## CsBiSnTe3 in P21/m
r2SCAN+rVV10 results
occupied Sn 5s band centre relative to the VBM: -6.45 eV
number of electrons in occupied 5p states per Sn atom: 2.2
number of electrons in occupied 5s states per Te atom: 1.8
occupied Te 5s band centre relative to the VBM: -10.70 eV
number of electrons in occupied 5p states per Te atom: 4.5
occupied Te 5p band centre relative to the VBM: -2.06 eV

## C15 Au2Na
PBEsol + spin-orbit coupling results
electrical resistivity at 300 K: 9.2 μΩ cm

## Ba2SrNa in F-43m
AM05+SOC results
near-Fermi-level density of states (DOS, window half-width ≈ 0.2 eV): 1.507 states/eV per atom

## Bi2Ca2Ba in P-3m1, at T = 600 K
r2SCAN+rVV10 results
median heat-carrier MFP: 17 nm
median group velocity v_g of the heat carriers: 1.6 km/s
median τ of heat-carrying phonons: 10 ps

## Pd2YSr in P4/mmm
r2SCAN results
remark: metallic, and in good metals electrons carry most of the heat
ratio of bulk to shear moduli (K/G): 2.37
longitudinal sound velocity v_L: 3.73 km/s
shear sound velocity: 1.94 km/s
Debye velocity: 2.17 km/s
characteristic Debye temperature Θ: 225 K
κ_L,min: 0.52 W/m·K

## Nb3Sc11O24 in P1
r2SCAN results
high-frequency dielectric constant: 4.84
ionic dielectric constant ε_ion: 25.7
optical index n: 2.20
birefringence Δn: 0.062
R (below E_g): 0.141
electronic polarisability: 57.9 Å³ per formula unit

## palmierite-type Nb2Ba3O8 in R-3m
r2SCAN results
hole effective mass m_h* in the (001) plane: 3.4 m₀
effective hole mass along the crystallographic c axis: 2.9 m₀

## Ir2La3Ge4 in C2/m
r2SCAN results
volume: 23.0 Å³ per atom

## InTiZr2O in P4/mmm
r2SCAN results
400–700 nm absorption cross section per volume of a sphere in water in the small-particle limit: 15 μm²/μm³
700–1350 nm absorption cross section per volume of a sphere in water in the small-particle limit: 4.8 μm²/μm³

## Nb2TeSe8 in I422
r2SCAN+rVV10 results
Te-site V_zz: 54.4 ×10²¹ V/m²
electric field gradient asymmetry η at the tellurium nucleus: 0.00

## MgAu3Al in Pmmm
r2SCAN results
PDOS(E_F) of gold 5d orbitals per eV per atom of Au: 0.069
PDOS(E_F) of aluminum 3p orbitals per eV per atom of Al: 0.36

## C3H6K2N10O4 in P-1
r2SCAN+rVV10 shifted to the HSE06 gap results
static refractive index n(0): 1.73
high-frequency dielectric constant: 3.01
real part of the complex refractive index at 589 nm: 1.78
birefringence Δn at long wavelengths: 0.453
birefringence Δn at 589 nm: 0.504
V-number: 23

## La4CaTe5 in I4/mmm
r2SCAN+rVV10 results
remark: metallic, and in good metals electrons carry most of the heat
κ_e at 300 K (Wiedemann–Franz, r2SCAN): 18 W/m·K
ratio of bulk to shear moduli (K/G): 2.22
longitudinal sound velocity v_L: 3.84 km/s
shear sound velocity: 2.04 km/s
Debye velocity: 2.28 km/s
characteristic Debye temperature Θ: 211 K
κ_L,min: 0.42 W/m·K

## Y3CSe2 in Immm
r2SCAN results
imaginary part of the interband dielectric function at 3 eV: 6.4
imaginary part of the interband dielectric function at 5 eV: 6.4

## amorphous As25Se70S5
r2SCAN+rVV10 results
remark: a learned potential made the glass; this method failed its lab check; its conductivities tend to be low
Allen–Feldman thermal conductivity κ_AF at T = 600 K: 0.141 W/m·K

## Ba8Zn in Fmmm
r2SCAN results
volume: 60.0 Å³ per atom

## CdNa2SiO4 in Pc
r2SCAN results
D_calc: 3.78 g/cm^3
energy above the convex hull of competing phases: 7 meV per atom

## ThLiNS in R-3m
optPBE-vdW results
volume: 18.1 Å³ per atom

## MnNa2Br2Cl2 in Cmmm
r2SCAN+U+rVV10 results
absolute value of the nuclear quadrupole coupling constant of manganese: 4.40 MHz
highest Mn NQR frequency: 1.24 MHz
Br-site V_zz: -6.57 ×10²¹ V/m²
electric field gradient asymmetry η at the bromine nucleus: 0.48
absolute value of the nuclear quadrupole coupling constant of bromine: 49.1 MHz
highest Br NQR frequency: 25.4 MHz

## InAgTeSe(110) surface in I2_12_12_1
r2SCAN results
E_surf: 0.30 J/m^2

## Ir(001) on CaSnO3(001) (orthorhombic perovskite structure)
r2SCAN+rVV10 with HSE06 band edges results
Schottky barrier height for electrons: 0.940 eV

## PbKSbBr6 in P-31c
r2SCAN+rVV10 shifted to the HSE06 gap results
absorption threshold for vertical transitions at α = 1 μm⁻¹: 3.54 eV
calculated absorption onset energy minus bandgap: 0.09 eV
absorption threshold for vertical transitions at α = 10 μm⁻¹: 3.74 eV
direct absorption coefficient at 589 nm: 0.00 per μm
maximum theoretical PV efficiency for a 0.5-micrometer-thick absorber (direct absorption only): 1.1 %

## Ni2CaAs2 in P-3m1
r2SCAN results
product of resistivity and electron mean free path along the least favourable axis: 22.4 ×10⁻¹⁶ Ω m²

## ZnMg3S2Te2 in C2
r2SCAN results
ε_∞ (isotropic average): 4.994
long-wavelength refractive index n_∞ averaged over polarisation directions: 2.235

## PbBa3Br4F4 in P4mm
r2SCAN+rVV10 results
enthalpy of formation: -3.07 eV per atom

## GaAl2Zn6V3 in C2/m, ε_biax = -2.25% in the (001) plane
optB86b-vdW results
calculated band-gap energy: 0.00 eV

## K2Cr(CO3)(PO4) in P21/m
r2SCAN + spin-orbit coupling results
chromium orbital moment m_orb for the [1 0 0.07] spin direction: -0.029 μ_B
Cr orbital moment for magnetization along the b axis: -0.026 μ_B

## cobalt(II) tellurite in Pnma
r2SCAN+U results
T_N: 28 K
MFA critical temperature T_c: 44 K
Curie–Weiss temperature: -44 K
magnon bandwidth: 8.0 meV
maximum spin wave speed c_max: 3.3 km/s
minimum spin-wave velocity: 1.3 km/s
lab value: Néel temperature = 78 K (from the magnetic susceptibility)

## ε-vanadium oxyphosphate in Cc
r2SCAN results
remark: signs depend on the cell's orientation
piezoelectric coefficient e31: 0.15 C/m²
piezoelectric coefficient e32: 0.07 C/m²
piezoelectric coefficient e33: 0.80 C/m²
piezoelectric coefficient e35: 0.40 C/m²

## Al8NbSc3 in R3m
r2SCAN results
average QTAIM atomic volume of Sc: 12.4 Å^3
average QTAIM atomic volume of Nb: 21.1 Å^3
average QTAIM atomic volume of Al: 18.7 Å^3

## alpha-dicobalt silicide, N interstitial (N_{i})
r2SCAN results
binding energy (BE) of one additional N atom: -1.25 eV
volume change on inserting one N atom: 8.7 Å^3
change in total magnetic moment of the cell on adding one N atom: 0.64 μ_B

## Zn3Hg2MgTe6 in Pmm2, pressure: 3 GPa
GLLB-SC results
hole effective mass (harmonic mean over directions): 0.225 m₀